Calculated properties

Calculations on La5PtSi4 (space group Cmcm) with r2SCAN meta-GGA yield a maximum local moment m_max of 0.16 Bohr magnetons, a magnetization of 0.02 T and an abs((N_↑ − N_↓)/(N_↑ + N_↓)) at EF of 6 %.
Calculations on Mn6Ir2N (space group C2/m, #12) with r2SCAN meta-GGA yield a maximum local moment m_max of 3.77 Bohr magnetons, a magnetization of 0.79 T, an abs((N_↑ − N_↓)/(N_↑ + N_↓)) at EF of 2 % and a ferromagnetic stabilization energy relative to the lowest competing magnetic order of -321 meV per magnetic atom.
Calculations on CuFeBr4 (space group P-42c, #112) with HSE06 hybrid DFT yield a maximum local moment m_max of 3.89 Bohr magnetons, a magnetization of 0.00 T and a ferromagnetic stabilization energy relative to the lowest competing magnetic order of -1 meV per magnetic atom.
With r2SCAN+rVV10, we obtain for CrSeCl (space group Pmmn) (remark: the magnetic order is undecided) a maximum local moment m_max of 2.82 Bohr magnetons, a magnetization of 0.54 T and a ferromagnetic stabilization energy relative to the lowest competing magnetic order of 0.0 meV per magnetic atom.
With r2SCAN meta-GGA, we obtain for LaMnCoSi2 (space group P4/nmm) (remark: the magnetic order is undecided) a maximum local moment m_max of 3.60 Bohr magnetons, a magnetization of 0.08 T, an abs((N_↑ − N_↓)/(N_↑ + N_↓)) at EF of 12 % and a ferromagnetic stabilization energy relative to the lowest competing magnetic order of -105.4 meV per magnetic atom.
With r2SCAN+rVV10, we obtain for MnUNS (space group P4/nmm) a maximum local moment m_max of 3.58 Bohr magnetons, a magnetization of 0.38 T and an abs((N_↑ − N_↓)/(N_↑ + N_↓)) at EF of 100 %.
Calculations on ZnCo(PO4)(OH) (space group P-1, #2) with r2SCAN+U yield a maximum local moment m_max of 2.64 Bohr magnetons, a magnetization of 0.00 T and a ferromagnetic stabilization energy relative to the lowest competing magnetic order of -1 meV per magnetic atom.
Calculations on PdMoF8 (space group Ima2, #46) with r2SCAN+U yield a maximum local moment m_max of 1.29 Bohr magnetons, a magnetization of 0.00 T and a ferromagnetic stabilization energy relative to the lowest competing magnetic order of -70 meV per magnetic atom.
Calculations on BaFe2Se4 (space group I4/m, #87) with r2SCAN meta-GGA yield a maximum local moment m_max of 3.27 Bohr magnetons and a magnetization of 0.00 T. Experimentally, BaFe2Se4 (I4/m) has an ordered moment of 2.09 μB (for Fe, at 2 K, by neutron diffraction, on a powder).
With r2SCAN+U, we obtain for triclinic CoV2O6 (remark: the magnetic order is undecided) a maximum local moment m_max of 2.58 Bohr magnetons, a magnetization of 0.35 T and a ferromagnetic stabilization energy relative to the lowest competing magnetic order of 0.0 meV per magnetic atom. When it is measured, the saturation moment per atom is 0.3556 μB (single crystal, in a saturating field, magnetisation). When CoV2O6 (C2/m) is measured, the ordered moment is 4.77 μB (for Co, including a large orbital part, at 4 K, by neutron diffraction, on a powder).
With r2SCAN+rVV10, we obtain for KNaNi2F6 (space group R32, #155) a maximum local moment m_max of 1.68 Bohr magnetons, a magnetization of 0.00 T and a ferromagnetic stabilization energy relative to the lowest competing magnetic order of -98 meV per magnetic atom.
Calculations on CoPtO3 (space group R-3, #148) with r2SCAN+U yield a maximum local moment m_max of 2.55 Bohr magnetons, a magnetization of 0.00 T and a ferromagnetic stabilization energy relative to the lowest competing magnetic order of -5 meV per magnetic atom.
Calculations on CoPO4·H2O (space group C2/c, #15) with r2SCAN+U yield a maximum local moment m_max of 3.00 Bohr magnetons, a magnetization of 0.00 T and a ferromagnetic stabilization energy relative to the lowest competing magnetic order of -28 meV per magnetic atom.
Calculations on Mn5O4(OH)4Br2 (space group Cm, #8) with DFT (PBE) yield a maximum local moment m_max of 3.88 Bohr magnetons, a magnetization of 0.13 T and a ferromagnetic stabilization energy relative to the lowest competing magnetic order of -98 meV per magnetic atom.
With r2SCAN+U, we obtain for CuFeO2 (space group I-42d, #122) a maximum local moment m_max of 3.65 Bohr magnetons, a magnetization of 0.00 T and a ferromagnetic stabilization energy relative to the lowest competing magnetic order of -175.5 meV per magnetic atom. Experiment gives CuFeO2 (delafosite, R-3m) an ordered moment of 4.4 μB (for Fe). Experiment gives CuFeO2 (delafossite, rhombohedral, R-3m) a saturation moment per atom of 1.25 μB (powder, in a saturating field, 8 K, pulsed-field magnetization).
Calculations on Co2Ni2B (space group Ibam) with r2SCAN meta-GGA yield a maximum local moment m_max of 1.88 Bohr magnetons, a magnetization of 1.03 T, an abs((N_↑ − N_↓)/(N_↑ + N_↓)) at EF of 40 % and a ferromagnetic stabilization energy relative to the lowest competing magnetic order of 10 meV per magnetic atom.